Simulation summary

Formula, Symmetry, System, Theory, Calculated Eg [eV], experiment
CdHgZn2Te4, Cm, +2% uniaxial strain along [100], r²SCAN, 0.75, -
C16 Zr₂Ni, -, -, HISS+SOC, 0.00, "band gap = 0 eV (a metal, no gap)"
NiAgIn, Imma, -, HISS, 0.00, -
Mg3Cu3S4Te2, P3m1, at 4 GPa, rev-vdW-DF2, 0.00, -
CdZrO3, R-3c, -, r2SCANh, 3.88, -
orthorhombic MgHgBeS₃, Imm2, -3% isotropic strain within the (001) plane, TASK, 2.69, -
triclinic C₃₆H₂₀F₈N₄O₈, P1̄, -, r2SCAN+rVV10, 2.35, -
Mg3NpN4, I4/mmm, -, HSE06, 2.39, -
tetragonal CuZn₂GaS₄, I4̄, -, DD-r2SCANH with spin-orbit coupling, 2.86, -
monoclinic B₇N₄P₃, Cm, "two-dimensional crystal, 2-layer-thick film", HSE06+D3, 1.86, -
cubic AgAuSb, F4̄3m, -, r²SCAN, 0.00, -
Pb3Bi2Te6, R-3m, -, HSE06, 1.00, -
tetragonal Pb₄SSeTe₂, P4mm, -, HSE06, 0.82, -
DyCuOSe, P4/nmm, -, PBEsol, 0.00, -
Ti2VSiP5, P212121, -, r2SCAN+rVV10, 0.00, -
orthorhombic Hf₃BN₂, Immm, -, revTPSS, 0.00, -
BaSnRuO5, Pbam, -, HSE06, 1.95, -
trigonal LaZrSbO₆, P312, -, HSE06, 5.08, -
luzonite Cu₃AsS₄, -, -, HSE06, 0.71, band gap = 1.2 eV
triclinic Na₄WO₅, P1̄, -, HSE06, 5.04, -
Mn2PS6, P-31m, -, HSE06, 0.21, -
orthorhombic RbGeI₃, Pnma, -, HSE06, 2.73, -
Ag5Ga4, I4/mmm, "(110) surface, 21.0 Å film", WC, 0.00, -
triclinic Pt(IO₃)₄, P1̄, -, HSE06, 3.36, -
orthorhombic Ni₆TaSb, Cmmm, -, N12-SX, 0.00, -
monoclinic TaW₅, C2/m, -, BEEF-vdW, 0.00, -
Ga6Te4SeS, Cm, -, HSE06+D3(BJ), 1.67, -
Ti6RuTeSe, P-62c, -, HSE06, 0.00, -
tetragonal Ca₃AsBrCl₂, P4/mmm, with the lattice vectors of Ca₃PBrCl₂, HSE06, 2.57, -
tetragonal CaP₂O₄, I4/mmm, -, TASK, 1.68, -
monoclinic CoRu₅Sn₆, C2/m, -1.2% isotropic strain within the (001) plane, HSE06, 0.00, -
monazite-type SrCrO₄, -, -, PBE0, 5.21, "band gap = 2.44 eV (powder, UV-visible diffuse reflectance)"